DFT results

| Compound | Symmetry | System | observed | Functional | Remark | Result |
|---|---|---|---|---|---|---|
| CaO₂H₂ | P3̄m1, no. 164 | - | density 2.24 g/cm³ (293 K), cohesive energy 2097.9 kJ/mol (298.15 K, enthalpy of atomisation at 298 K) | PBE | - | density ρ 2.16 g/cm3; E_coh per atom 4.42 eV/atom |
| tetragonal lanthanum dicarbide | I4/mmm, no. 139 | - | - | PBEsol | without LO-TO splitting | highest phonon wavenumber at q = 0 (without LO–TO splitting) 1650 cm^-1 |
| YAgSb2 | P4/nmm | - | - | r2SCAN | - | density ρ 7.43 g/cm3; E_hull (compound itself excluded from the hull) -5 meV per atom; E_coh per atom 3.72 eV/atom; N(EF) 0.27 per eV per atom |
| NaBeN | P4/nmm, no. 129 | temperature: 300, carriers: electrons, doping: 19 | - | strained cells' stresses (r2SCAN+rVV10) | - | longitudinal elastic stiffness given to AMSET 175 GPa |
| Ce₃Au₃Sb₄ | I4̄3d, no. 220 | - | - | the Hubbard-I limit (on PBEsol, with multiplets scaled to measurement) | - | f-ion valence in the Hubbard-I approximation 3; energy to transfer an electron from the valence band to the f shell (Hubbard-I) 3.8 eV |
| Ba₂InO₂N | Cmc2₁, no. 36 | - | - | r2SCAN+rVV10 | - | computed minimum direct band gap 1.97 eV |
| Li₃Pt₂Bi₂ | P4̄m2, no. 115 | - | - | r2SCAN+rVV10, from the optical spectrum | - | free-carrier plasma frequency ωp 6.00 eV |
| YbRhH₃ | Pm3̄m, no. 221 | - | - | r2SCAN | - | r2SCAN electrical resistivity anisotropy ratio (max/min) 1; electron-phonon resistivity at 77 K in the Ziman approximation 0.32 μΩ-cm |